With WC, we obtain for rhombohedral Hf₂V₃Ni (R3̄m, No. 166) a calculated band gap of 0.00 eV.
With r²SCAN, we obtain for monoclinic ZnSeF (C2, No. 5) a calculated lowest direct bandgap of 1.99 eV.
With r²SCAN, we obtain for tetragonal PmCmV₂O₈ (I4̄m2, No. 119) a site moments without 4f moments (Cm) of 6.45 μB.
With GGA-PBEsol, we obtain for tetragonal ordered AlP₀.₇₅As₀.₂₅ (P4̄m2, No. 115) (+1.6% uniaxial strain along [100]) a calculated minimum direct band gap of 1.268 eV.
Calculations on cubic CaVO₂ (Fd3̄m, No. 227) with HSE yield a calculated band gap of 2.71 eV.
With r²SCAN, we obtain for rhombohedral Zn₂(BO₃)Br (R3̄c, No. 167) a calculated lowest direct bandgap of 3.82 eV.
With r2SCAN+U+rVV10, we obtain for monoclinic C₄H₆Mn₂O₆ (P2₁/c, No. 14) a square root of the per-axis mean-square displacement (MSD) of Mn at 298 K of 0.107 angstrom, a square root of the per-axis mean-square displacement (MSD) of H at 298 K of 0.234 angstrom, a square root of the per-axis mean-square displacement (MSD) of C at 298 K of 0.127 angstrom and a square root of the per-axis mean-square displacement (MSD) of O at 298 K of 0.120 angstrom.
With HSE, we obtain for a (001) slab of monoclinic Ge₂Si₅ (C2/m, No. 12) (17.6 Å film, hydrogen-capped) a calculated band gap of 1.27 eV.
With r2SCAN+rVV10, we obtain for lanthanum oxybromide (001) on silicon (100) a separation work of 0.52 J/m^2, a shortest nearest-neighbor distance across the interface of 2.57 angstrom and a dipole-induced potential shift at the interface of -0.50 eV.
With HSE, we obtain for tetragonal Tl₂NiF₆ (P4₂/mmc, No. 131) a net magnetic moment μ of 0.00 μ_B/atom.
With r²SCAN, we obtain for a (111̄) slab of monoclinic Zn₂Ge₂AsP₃ (C2, No. 5) (terminated by ZnGeAsP over ZnGeP₂, from the bulk band edges) a surface electron affinity of 3.89 eV.
Calculations on monoclinic V₂Cr₆Mn (C2/m, No. 12) with r²SCAN yield a nearest-neighbour spacing d(Cr–Cr) of 2.55 angstrom, a shortest V–Cr bond length of 2.55 angstrom and a shortest V–Mn bond length of 2.55 angstrom.
With r²SCAN, we obtain for tetragonal CaFeAgP (P4/nmm, No. 129) an elastic stiffness constant C11 of 129 GPa, an elastic stiffness constant C12 of 58.6 GPa, an elastic stiffness constant C13 of 34.5 GPa, an elastic stiffness constant C33 of 80.0 GPa, an elastic stiffness constant C44 of 8.5 GPa and an elastic stiffness constant C66 of 69.4 GPa.
Calculations on monoclinic C₈H₅ClN₂O₂ (P2₁/c, No. 14) with r2SCAN+rVV10 yield a formation energy from the elements of -0.17 eV per atom.
With HSE, we obtain for tetragonal La₄Pd₃O₈ (I4/mmm, No. 139) a mean atomic volume of 14.6 A^3/atom.
With HSE, we obtain for delafossite CuAlO₂ (R3̄m, No. 166) (+1% uniaxial strain along [1-100]) a calculated band gap of 3.48 eV.
Calculations on monolayer SnO on NbC(100) with r2SCAN+rVV10 yield a work per unit area to rigidly separate the interface of 0.670 J/m^2, an interfacial spacing of 2.993 angstrom, a contact work function of 3.682 eV and a vacuum level (VL) shift due to the added sheet of -0.193 eV.
With r2SCAN+U, we obtain for tetragonal Mg₃₀ZnNiO₃₂ (P4/mmm, No. 123) a me* along c of 10 m_e.
With r2SCAN+U, we obtain for monoclinic Sr₂YNpO₆ (P2₁/c, No. 14) an energy above hull (E_hull) of 0.0 meV atom⁻¹ and a density of 6.50 g/cc.
With r2SCAN+rVV10, we obtain for trigonal La₄Pt₂I₃ (P3̄m1, No. 164) a partial DOS of La 5d states at EF per eV and La atom of 1.08, a partial DOS of La 4f states at EF per eV and La atom of 0.13, a partial DOS of Pt 5d states at EF per eV and Pt atom of 0.056 and a partial DOS of I 5p states at EF per eV and I atom of 0.066.
With r2SCAN+rVV10, we obtain for Hf₀.₆₁Zr₀.₃₂Y₀.₀₇O₁.₉₆ glass (remark: a learned potential made the glass) a density of 7.99 g/cc.
With r2SCAN+rVV10, we obtain for triclinic C₁₅H₁₂O₇ (P1̄, No. 2) a mean Bader charge on carbon atoms of 0.44 e, a mean Bader charge on hydrogen atoms of 0.14 e and a mean Bader charge on oxygen atoms of -1.18 e.
With r²SCAN, we obtain for a neutral vacant Ga site in luzonite-type In₀.₂₅Ga₀.₇₅N (Ga-rich) a defect formation enthalpy ΔHf of 7.22 eV.
With r²SCAN, we obtain for tetragonal FePd₈ (I4/mmm, No. 139) a free-carrier plasma energy without interband screening of 5.88 eV, a lowest plasmon frequency of 7.96 eV, a −ε1/ε2 at 633 nm of 0.81, an αs (opaque sample) of 27 %, a daylight transmission at 10 nm thickness of 19 % and a hyperbolic bandwidth of 0.00 eV.
Calculations on tetragonal HfCd (P4/nmm, No. 129) with r²SCAN yield a perceptual lightness L* of 78, a color coordinate a* of 8, a b* of -2 and a C*ab of 8.
With r2SCAN+U+rVV10, we obtain for CsVSbI6 (P312) a calculated lowest direct bandgap of 2.38 eV and a calculated band gap with SOC of 2.05 eV.
Calculations on cubic HfCoIrIn (F4̄3m, No. 216) with r²SCAN yield a shear elastic modulus of 79.8 GPa, a modulus of elasticity in tension of 209 GPa, a Poisson's ratio of 0.31, a density of 13.9 g/cc, a bulk modulus (K) of 182 GPa and an A^U of 0.59.
With r2SCAN+rVV10, we obtain for monoclinic CuMnP₂S₆ (C2, No. 5) an elastic stiffness constant C11 of 99.2 GPa, an elastic stiffness constant C12 of 32.4 GPa, an elastic stiffness constant C13 of 5.7 GPa, an elastic stiffness constant C22 of 129 GPa, an elastic stiffness constant C23 of 8.4 GPa and an elastic stiffness constant C33 of 34.6 GPa.
With r²SCAN, we obtain for a neutral Ru vacancy in Ca2RuO4 (Pbca) (Ru-rich) a formation energy without structural relaxation of 6.49 eV.
Experiment gives unstrained LiO (P63/mmc) an optical gap of 3.0 eV (powder, 295 K, UV/Vis diffuse reflectance). Calculations on tetragonal LiO (P4₂/mnm, No. 136) (-2% biaxial strain in the (001) plane) with RS-DDH yield a calculated band gap of 7.64 eV.
Calculations on hexagonal LaIr₄Zn (P6̄m2, No. 187) with r²SCAN yield a real part of the relative permittivity at 633 nm of -5.4 and an imaginary part of the relative permittivity at 633 nm of 25.
Calculations on YNi2Ga3 (P6/mmm) with r²SCAN yield a partial DOS of Y 4d states at EF per eV and Y atom of 0.56, a partial DOS of Ni 3d states at EF per eV and Ni atom of 0.40, a partial DOS of Ga 4s states at EF per eV and Ga atom of 0.050 and a partial DOS of Ga 4p states at EF per eV and Ga atom of 0.20.